How well do first-principles methods describe spinel HgIn2S4?

Band gap. Calculations give 1.62 eV with evGW0, 1.53 eV with r2SCANh, 1.35 eV with B3LYP, 1.49 eV with HSE06 with spin-orbit coupling, 0.37 eV with DFT (LDA), 1.65 eV with DD-r2SCANH with spin-orbit coupling, on the r2SCAN structure, 1.45 eV with HSE06, corrected for spin-orbit coupling, 0.32 eV with DFT (PBE), 1.67 eV with DD-RSH-CAM with spin-orbit coupling, on the r2SCAN structure, 1.49 eV with GW (G0W0@r2SCAN), 1.73 eV with DD-r2SCANH with spin-orbit coupling, 1.67 eV with DD-RSH-CAM with spin-orbit coupling, 1.48 eV with hybrid DFT (HSE06) and 2.09 eV with PBE0. Experiment gives 1.67 eV (10 K, optical transmission).

Direct gap. Calculations give 0.71 eV with DFT (PBEsol), 1.26 eV with r2SCAN+D4, 6.53 eV with LC-ωPBE, on the r2SCAN structure, 1.74 eV with GW (G0W0@r2SCAN), 1.81 eV with HSEsol, 0.75 eV with PBE+D3, 1.72 eV with hybrid DFT (HSE06), 1.65 eV with HSE06 with spin-orbit coupling, on the r2SCAN structure, 0.61 eV with DFT (LDA), 0.54 eV with DFT (PBE), 2.75 eV with r2SCAN0, 0.47 eV with RPBE, 2.37 eV with PBE0 and 1.16 eV with r2SCAN, corrected for spin-orbit coupling. In the lab it is 1.75 eV (smallest direct gap, optical reflection).